[r²SCAN] K4Pa3SnO12 (Im-3m, #229): 6d-projected local density of states at the Fermi level per eV per protactinium atom = 0.048, 5f-projected local density of states at the Fermi level per eV per protactinium atom = 0.30, 5s-projected local density of states at the Fermi level per eV per tin atom = 0.00, 5p-projected local density of states at the Fermi level per eV per tin atom = 0.009, 2p-projected local density of states at the Fermi level per eV per oxygen atom = 1.02
[r2SCAN+rVV10] KLiPbCl6 (P312, #149): Vzz(K) = -0.75 ×10²¹ V/m², asymmetry parameter η of the K EFG tensor = 0.00, K NQCC (absolute value) = 1.09 MHz, highest nuclear quadrupole resonance frequency of potassium = 0.544 MHz, Vzz(Li) = 0.00 ×10²¹ V/m², Vzz(Pb) = -0.38 ×10²¹ V/m²
[PBEsol] akimotoite (MgSiO3) (R-3, #148): Hill shear modulus = 125.8 GPa, Hill-averaged Young's modulus = 312.5 GPa, elastic stiffness coefficient c11 = 438.4 GPa, elastic stiffness coefficient c12 = 147.2 GPa, elastic stiffness coefficient c13 = 80.20 GPa, elastic stiffness coefficient c33 = 352.1 GPa [measured: shear modulus = 132 GPa (single crystal, Brillouin spectroscopy at room conditions), C11 = 457 GPa (single crystal, Brillouin spectroscopy at room conditions), C12 = 168 GPa (ilmenite structure, 298 K), C13 = 70 GPa (ilmenite, single crystal), C33 = 382 GPa (ilmenite structure, 298 K); MgSiO3 (phase not stated): Young's modulus = 90 GPa (ceramic)]
[r²SCAN] SrNiAuCd (R3m, #160), +3% biaxial strain in the (11-20) plane: cell parameter a = 4.614 Å, lattice parameter c = 16.22 Å, crystallographic density Dx = 7.819 g/cm³, mean nearest-neighbour distance = 2.724 Å, minimum first-shell distance around Sr = 2.996 Å, maximum first-shell bond length around strontium = 3.716 Å
[r2SCAN+rVV10] C7H6N2S2 (P21/c, #14): mean Bader basin volume V_Bader of C = 10.3 Å3, mean Bader basin volume V_Bader of H = 5.4 Å3, mean Bader basin volume V_Bader of N = 11.9 Å3, mean Bader basin volume V_Bader of S = 27.8 Å3
[HSE06] Ag2CdSnSe2S2 (C2, #5): calculated direct gap Eg^dir = 1.02 eV, calculated E_gap with SO coupling = 0.98 eV
[SOGGA11] NbRu (P4/nmm, #129): D(E) averaged from about 0.2 eV below to about 0.2 eV above EF = 0.993 states/eV per atom, average electron speed at the Fermi level = 3.111 10⁵ m/s
[HSE06] amorphous Y40O60, interstitial hydrogen atom (H_{i}), mean over sites, Fermi level at the valence band's top, against H2 molecules (remark: this method failed its lab check; a learned potential made the glass): formation energy of the defect with charge +1 = -3.22 eV, formation energy of the defect with charge 0 = 1.50 eV, formation energy of the defect with charge -1 = 3.73 eV
[r2SCAN with spin–orbit coupling] K2AuInCl6 (P1): valence-band spin splitting = 93 meV, spin-splitting energy ΔE (CB) = 6 meV, conduction-band spin-splitting constant α = 0.17 eV Å
[r2SCAN+rVV10] Mn2Ga2S5 (P-3m1, #164): mean phonon frequency ⟨ω⟩ for Mn atoms = 139 cm-1, mean phonon frequency ⟨ω⟩ for Ga atoms = 179 cm-1, mean phonon frequency ⟨ω⟩ for S atoms = 247 cm-1
[r²SCAN] W2Fe3Pt4 (C2/m, #12): first-neighbor distance r(W–Fe) = 2.61 Å, first-neighbor distance r(Fe–Pt) = 2.66 Å, closest Pt–Pt contact distance = 2.71 Å
[HISS+SOC] NaLiSn2Br6 (R3, #146): mean atomic volume = 33 Å^3/atom
[r2SCAN with hybrid band edges] amorphous Sn0.8Ta0.2O2.1/GaN heterojunction (remark: a learned potential made the glass): valence-edge offset (barrier for holes) = 1.167 eV
[r2SCAN+rVV10] RaCdOTe (P63mc): hull distance = 0.0 meV/atom, atomization energy per atom = 3.78 eV atom⁻¹, crystallographic density Dx = 6.84 g/cm³, formation energy with SOC = -1.686 eV atom⁻¹
[r2SCAN+U+rVV10] WH2Br6 (C2/c, #15): net magnetic moment μ = 0.0 μB/atom
[r2SCAN+rVV10] Mg(OH)2/MoS2 vdW heterojunction: binding energy Eb = 15.2 meV/Å², interlayer separation = 2.40 Å, interface dipole = -0.190 eV
[r²SCAN] Ba2Zr7O16 (R-3, #148), (11-23) surface plane, terminated by 2 O, with 3 O beneath: position of filled surface states above the valence band edge = 0.24 eV, scalar surface stress ½ Tr f (positive if tensile) = 2.6 N/m
[r2SCAN with HSE06 band edges] rocksalt ScN (Fm-3m, #225), interstitial hydrogen atom (H_{i}), in the growth that favours it most: formation energy at the VBM for charge state +1 = 0.73 eV, formation energy at the VBM for charge state 0 = 1.65 eV
[r²SCAN] Sr2Cu5Zn5 (Pmmm, #47): Cu 3d electron count per atom (filled states) = 9.8, centre of gravity of the occupied Cu 3d states with respect to the Fermi energy = -3.11 eV, Zn 3d electron count per atom (filled states) = 10, centre of gravity of the occupied Zn 3d states with respect to the Fermi energy = -7.55 eV
[r²SCAN] La2SnO5 (Pnma, #62): bulk modulus B0 = 124 GPa
[HSE06] MgHfCuIn (Imm2, #44): mean atomic volume = 19 Å^3/atom
[r²SCAN] NbV2C2 (R-3m, #166): room-temperature resistivity = 17 micro-ohm cm
[r2SCAN+rVV10] BiSbSe3 (Pnma, #62), at 300 K: lattice thermal conductivity = 1.1 W/(m·K), lattice thermal conductivity without isotope scattering = 1.1 W/(m·K), lattice thermal conductivity at a grain size of 100 nm = 0.89 W/(m·K), lattice heat diffusivity = 0.81 mm²/s, volumetric specific heat at constant volume = 1.36 MJ/(m³ K), heat-capacity-weighted anharmonic linewidth-to-frequency ratio in percent = 4.3 [measured: BiSbSe3 (alloy, Pnma): thermal conductivity = 0.6 W/(m K) (300 K)]
[r2SCAN+rVV10] BaIn2Te2Se2 (Cccm, #66) (remark: without LO-TO splitting): highest optical phonon frequency at Γ = 224 cm-1